Calculated properties

According to WC, MoPt (space group P-3m1) (remark: doubtful: it includes the strain energy of another functional's geometry) has a formation energy of 0.07 eV per atom.
At the r²SCAN level, NaV2O5 (space group C2/m) shows a formation energy of -2.53 eV per atom.
At the HSE06 level, cubic Tl2PtF6 (space group Fm-3m, #225) shows a formation energy of -1.75 eV per atom.
At the r²SCAN level, cubic RuVTe (space group F-43m, #216) shows a formation energy of -0.20 eV per atom.
At the PBEsol level, tetragonal NiRh2Ir (space group I-4m2, #119) shows a formation energy of 0.02 eV per atom.
At the r2SCAN+rVV10 level, chalcopyrite TlCuS2 shows a formation energy of -0.32 eV per atom. Experiment gives TlCuS2 (I-42d) a formation enthalpy of -93.59 kJ/mol, or -0.2425 eV/atom (298 K, EMF with Cu4RbCl3I2 solid electrolyte).
At the r²SCAN level, monoclinic Tl2BiInS4 (space group P2/m, #10) shows a formation energy of -0.58 eV per atom.
According to r²SCAN, 8H-ZnS has a formation energy of -0.98 eV per atom. When ZnS (F-43m) is measured, the formation enthalpy is -206.1 kJ/mol, or -1.068 eV/atom.
At the r2SCAN+U level, orthorhombic KCoF4 (space group Cmcm, #63) shows a formation energy of -2.49 eV per atom.
At the PBE level, rhombohedral Ta2NbN3 (space group R32, #155) shows a formation energy of -1.13 eV per atom.
According to r2SCAN+D4, orthorhombic AuCl (space group Cmme, #67) has a formation energy of -0.31 eV per atom. Measurements on AuCl (I41/amd) find a formation enthalpy of -34.7 kJ/mol (298.15 K).
At the r²SCAN level, orthorhombic YbP2O4Cl (space group Imma, #74) shows a formation energy of -2.23 eV per atom.
According to r²SCAN, hexagonal U4W2Co9B4 (space group P6/mmm, #191) has a formation energy of -0.18 eV per atom.
According to r2SCAN+rVV10, KNa5H4F2 (space group P-3m1) has a formation energy of -1.18 eV per atom.
According to r2SCAN+rVV10, rhombohedral AgSb2Te4 (space group R3m, #160) has a formation energy of -0.04 eV per atom.
According to RPBE, monoclinic SrCaZnWO6 (space group Pc, #7) (remark: doubtful: it includes the strain energy of another functional's geometry) has a formation energy of -2.21 eV per atom.
According to r²SCAN, Ca2NiH6 (space group Fm-3m) has a formation energy of -0.52 eV per atom.
According to r²SCAN, rhombohedral Na2TiMoO6 (space group R3, #146) has a formation energy of -2.51 eV per atom.
According to r²SCAN, orthorhombic KGe2N3 (space group Pbcn, #60) has a formation energy of -0.26 eV per atom.
According to HSE06, cubic Cs2TlBiF6 (space group Fm-3m, #225) has a formation energy of -2.47 eV per atom.
According to PBE, Hf2SbS5Br (space group P1) has a formation energy of -1.18 eV per atom.
According to r2SCAN+rVV10, YO(OH) (space group Pmn21) has a formation energy of -2.87 eV per atom.
According to r²SCAN, trigonal NiAg7OF (space group P-3m1, #164) has a formation energy of -0.45 eV per atom.
At the r²SCAN level, tetragonal Cu2SiSe4 (space group I-4, #82) shows a formation energy of -0.28 eV per atom.
At the PET-OMAD-S (machine-learned potential) level, trigonal CaAl2Ga2 (space group P-3m1, #164) shows a formation energy of -0.18 eV per atom.
At the r2SCAN+rVV10 level, trigonal GdIBr (space group P-3m1, #164) shows a formation energy of -1.74 eV per atom.
According to r²SCAN, RbCa2RhH8 (space group P-3m1) has a formation energy of -0.52 eV per atom.
According to r²SCAN, monoclinic Cs2LiTlF6 (space group C2/m, #12) has a formation energy of -2.69 eV per atom.
At the r²SCAN level, SrSi2 (space group P6/mmm) shows a formation energy of -0.36 eV per atom. In the lab, SrSi2 (I41/amd) shows a formation enthalpy of -0.4177 eV/atom (298 K, Knudsen effusion mass spectrometry and weight loss).
According to r²SCAN, tetragonal W5Si3 has a formation energy of -0.16 eV per atom. Measurements on W5Si3 (I4/mcm) find a formation enthalpy of -188 kJ/mol (298 K).
According to r²SCAN, tetragonal GdNi2B2C (space group I4/mmm, #139) has a formation energy of -0.53 eV per atom.
According to r2SCAN+rVV10, TaTe2 (space group R3m) has a formation energy of -0.41 eV per atom.